Computed values

We ran GGA-PBEsol on HfSH2 (R3m) and found that its cell parameter a is 3.399 Å, its lattice parameter c is 12.87 Å, its density ρ is 8.225 g cm⁻³ and its mean nearest-neighbour (NN) spacing is 2.117 Å.
We ran r²SCAN on ε-tantalum mononitride (P-62m) and found that its cell parameter a is 5.210 Å, its lattice parameter c is 2.913 Å, its density ρ is 14.18 g cm⁻³, its mean nearest-neighbour (NN) spacing is 2.085 Å and its average distance between N and its 5 nearest neighbours is 2.143 Å. Experiment gives it a = 5.191, c = 2.906 Å (ε, hexagonal) and a density of 14.1 g/cm³ (hexagonal, directly measured, not X-ray density).
We ran DFT-LDA on Os2Si3 (Pbcn) and found that its cell parameter a is 11.078 Å, its lattice constant b is 8.917 Å and its lattice parameter c is 5.548 Å. In the lab, Os2Si3 (Pbcn) shows a = 11.094, b = 8.927, c = 5.551 Å (diffraction, on the paper's own axes).
When Ag2CdGeSe3Te (Cm) (biaxially strained by +0.8% in the (010) plane) is calculated with r²SCAN, the cell parameter a is 8.643 Å, the lattice constant b is 8.349 Å, the lattice parameter c is 7.507 Å, the density ρ is 5.676 g cm⁻³, the mean nearest-neighbour (NN) spacing is 2.521 Å and the shortest Te nearest-neighbour distance is 2.608 Å.
When CdMgZnSSe2 (Cc) (uniaxial [010] strain of -0.75%) is calculated with r²SCAN, the cell parameter a is 7.164 Å, the lattice constant b is 12.23 Å, the lattice parameter c is 7.153 Å, the density ρ is 4.410 g cm⁻³, the mean nearest-neighbour (NN) spacing is 2.430 Å and the shortest Zn nearest-neighbour distance is 2.335 Å.